Calculated properties

formula & space group & case & method & remark & result & lab value \\
\hline
WSe$_2$ & P6$_3$mc & - & r2SCAN+rVV10 & - & ratio of bulk modulus to shear modulus 1.63; P-wave velocity V$_P$ 3.17 km/s; speed of sound (transverse waves) 1.84 km/s; mean sound speed 2.05 km/s; Debye temp. 221 K; κ$_{min}$ 0.50 W/m-K & WSe2 (P63/mmc): Debye temperature = 235 K (polycrystal, calorimetric, relaxation calorimetry) \\
Dy$_2$O$_2$Te & I4/mmm & - & HSE06 & - & intrinsic σ/τ along the a axis at 900 K 0.0012 ×10¹⁸ per Ω m s; σ$_{cc}$/τ at zero doping and T = 900 K 3.4e-05 ×10¹⁸ per Ω m s & - \\
wurtzite AlN & P6$_3$mc & point defect W$_\text{Al}$, defect formation energy minimized over growth conditions & r2SCAN with HSE06 band edges & - & defect formation energy ΔH$_D$,q (q = -3, E$_F$ = E$_V$) 20.55 eV & - \\
La$_2$Pt$_3$Ga$_4$Sn & P-4m2 & - & r²SCAN & - & Drude plasma frequency 4.29 eV; v$_F$,rms 5.32 ×10⁵ m/s; ρ·λ 15.5 ×10⁻¹⁶ Ω m²; minimum plasma frequency 2.27 eV; maximum plasma frequency 5.00 eV; resistivity scaling figure of merit ρλ for the best axis 11.7 ×10⁻¹⁶ Ω m² & - \\
Y$_3$InO$_6$ & R-3 & - & GW (G₀W₀@r2SCAN) & - & theoretical band gap 5.7 eV & Y1.5In0.5O3 (alloy, Ia-3): band gap = 4.7 eV (film, UV-vis transmission) \\
Ge8SSe7 & Cm & neutral Cu interstitial, 32-atom cell, from the pure elements & r2SCAN+rVV10 & - & formation energy 1.3 eV & - \\
ZnMnSnO4 & P4122 & - & r2SCAN+U & - & antiferromagnetic transition temperature 27 K; mean-field critical temperature 50 K; Curie–Weiss temperature -66 K; magnon energy bandwidth 5.0 meV; maximum magnon velocity v$_{max}$ 1.6 km/s & - \\
Sr$_2$MgCu$_4$Ge$_3$ & P-4m2 & - & r²SCAN & metallic, and in good metals electrons carry most of the heat & ratio of bulk modulus to shear modulus 1.93; P-wave velocity V$_P$ 4.58 km/s; speed of sound (transverse waves) 2.53 km/s; mean sound speed 2.82 km/s; Debye temp. 316 K; κ$_{min}$ 0.76 W/m-K & - \\
InGaCrF$_6$ & C2 & - & r2SCAN+U shifted to the HSE06 gap & - & photon energy at which the direct absorption coefficient reaches 1 μm⁻¹ 3.78 eV; theoretical optical absorption onset relative to E$_g$ 0.08 eV; photon energy at which the direct absorption coefficient reaches 10 μm⁻¹ 5.73 eV; direct contribution to the absorption coefficient at 589 nm 0.00 per μm; theoretical maximum power conversion efficiency of a 0.5 μm thick solar cell from direct absorption 0.3 % & - \\
SrTiNiAs$_2$ & I-4m2 & - & HSE06 & - & theoretical band gap 0.5 eV & - \\
TiNb$_3$ & Fm-3m & - & HSE06 & - & DOS near E$_F$ (about ±0.2 eV) 1.384 states/eV per atom; average band velocity magnitude at E$_F$ 5.494 10⁵ m/s & - \\
HfZr$_2$Au$_6$ & C2/m & - & r²SCAN & - & N(E$_F$) including spin-orbit coupling 0.44 per eV per atom & - \\
Co$_2$TiO$_4$ & Imma & - & r2SCAN+U and HSE06 & - & static dielectric constant ε$_0$ 65 & - \\
C$_{18}$H$_{18}$N$_4$O$_8$S$_2$Zn & P-1 & - & r2SCAN+rVV10 & - & EFG tensor eigenvalue V$_{zz}$ for Zn -4.08 ×10²¹ V/m²; η of the EFG at Zn 0.19; unsigned quadrupole coupling constant (QCC) of Zn 12.0 MHz; highest nuclear quadrupole resonance frequency of zinc 3.58 MHz; EFG tensor eigenvalue V$_{zz}$ for S 14.5 ×10²¹ V/m²; η of the EFG at S 0.27 & - \\
C$_8$H$_{20}$S$_2$Si$_2$ & P-1 & - & r2SCAN+rVV10 & - & elastic stiffness constant C$_{44}$ 10.0 GPa; elastic stiffness constant C$_{55}$ 3.7 GPa; elastic stiffness constant C$_{66}$ 2.5 GPa; elastic stiffness constant C$_{14}$ 1.1 GPa; elastic stiffness constant C$_{15}$ 0.8 GPa; elastic stiffness constant C$_{16}$ 0.5 GPa & - \\
SrAuGe$_3$ & I4mm & - & SevenNet-0 (machine-learned potential) & - & frequency of the lowest Γ-point optical mode (negative values denote imaginary frequencies) 36.52 cm⁻¹ & - \\
Cd$_4$Hg$_2$S$_4$TeSe & P1 & (001)-plane biaxial strain: +3% & PBEsol & - & frequency of the lowest Γ-point optical mode (negative values denote imaginary frequencies) 28.65 cm⁻¹ & - \\
Zr$_3$Pt$_5$ & P4/mmm & - & r²SCAN & - & Zr–Pt nearest-neighbor distance 2.75 Å; minimum Pt–Pt interatomic distance 2.81 Å & - \\
montebrasite (LiAl(PO$_4$)(OH)) & - & hole-type charge carriers & HSE06+SOC & - & maximum power factor per unit relaxation time (PF/τ) at 300 K 14 ×10¹⁰ W/(m K² s); maximum power factor per unit relaxation time (PF/τ) at 600 K 21 ×10¹⁰ W/(m K² s); maximum power factor per unit relaxation time (PF/τ) at 900 K 25 ×10¹⁰ W/(m K² s) & - \\
ScPtGa$_4$ & Cmcm & - & r²SCAN & - & interband ε$_2$ at 0.5 eV 58; interband ε$_2$ at 0.75 eV 48; interband ε$_2$ at 1 eV 40; interband ε$_2$ at 1.25 eV 33; interband ε$_2$ at 1.5 eV 32; interband ε$_2$ at 2 eV 29 & - \\
F-43m GaP(110)/F-43m ZnS(110) interface & - & - & HSE06 & - & hole barrier from GaP into ZnS 1.12 eV & the interface of ZnS with GaP: valence band offset = 0.83 eV (GaP's edge is the higher) \\
calcite-type AlBO$_3$ & - & (01-12) surface plane, terminated by half a layer of BO over O, from the bulk band edges & r²SCAN & - & E$_{vac}$ − E$_{VBM}$ 8.9 eV & - \\
LaCu$_2$Zn$_5$ & Immm & - & r²SCAN & - & avg. Bader charge (La) 1.51 e; avg. Bader charge (Cu) -0.55 e; avg. Bader charge (Zn) -0.08 e & - \\
P-3m1 MgCl2(0001) on Pnma SnSe(100) & - & - & r2SCAN+rVV10 & - & work per unit area to separate the interface into two free surfaces 0.234 J m⁻²; d$_{min}$ (film–substrate) 3.66 Å; interfacial dipole -0.152 eV & - \\
Ca4Cu3Ag & Pmm2 & - & r²SCAN & - & volume per atom 24 Å3/atom & - \\
BaCaAu$_4$ & P6/mmm & - & r²SCAN & - & G-modulus 18.0 GPa; Young's modulus E 49.3 GPa; Poisson's ratio 0.37; density ρ 10.5 g/cm^3; bulk modulus under hydrostatic loading 56.1 GPa; universal anisotropy 0.80 & - \\
In$_4$Co$_4$BiSb$_3$ & P-43m & uniaxial [110] strain of +1% & r²SCAN & - & DOS near E$_F$ (about ±0.4 eV) 0.749 states/eV per atom; E$_{strained}$ − E$_{unstrained}$ 0.613 meV/atom; uniaxial stress (+ tensile, − compressive) 0.995 GPa & - \\
NaY$_2$RuO$_6$ & P2$_1$/c & - & r²SCAN & - & TD-DFT reflectivity R at λ = 58.4 nm 6.5 %; TD-DFT reflectivity R at λ = 30.4 nm 2.57 %; TD-DFT optical penetration depth δ$_p$ at λ = 58.4 nm 9.1 nm; TD-DFT optical penetration depth δ$_p$ at λ = 30.4 nm 11.3 nm & - \\
GaBPAs & R3m & point defect Si$_\text{Ga}$, at a (0001) biaxial strain of -1.2% (ordered structure's axes), site fraction 1/7 & WC & doubtful: it includes the strain energy of another functional's geometry & substitution energy E$_{sub}$ 0.5 eV & - \\
VPt$_9$Al$_2$ & P4/mmm & - & r²SCAN & - & elastic stiffness constant C$_{11}$ 357 GPa; elastic stiffness constant C$_{12}$ 197 GPa; elastic stiffness constant C$_{13}$ 198 GPa; elastic stiffness constant C$_{33}$ 355 GPa; elastic stiffness constant C$_{44}$ 115 GPa; elastic stiffness constant C$_{66}$ 120 GPa & - \\
SrLa$_2$Ga$_2$O$_7$ & I4/mmm & (1 0 3) surface plane & r²SCAN & - & surface energy γ 1.3 J m⁻² & - \\
La$_3$SbAs$_2$ & Immm & - & r2SCAN+rVV10 & - & La 5d partial density of states at the Fermi level per eV per La atom 0.042; La 4f partial density of states at the Fermi level per eV per La atom 0.011; Sb 5s partial density of states at the Fermi level per eV per Sb atom 0.00; Sb 5p partial density of states at the Fermi level per eV per Sb atom 0.061; As 4s partial density of states at the Fermi level per eV per As atom 0.00; As 4p partial density of states at the Fermi level per eV per As atom 0.032 & - \\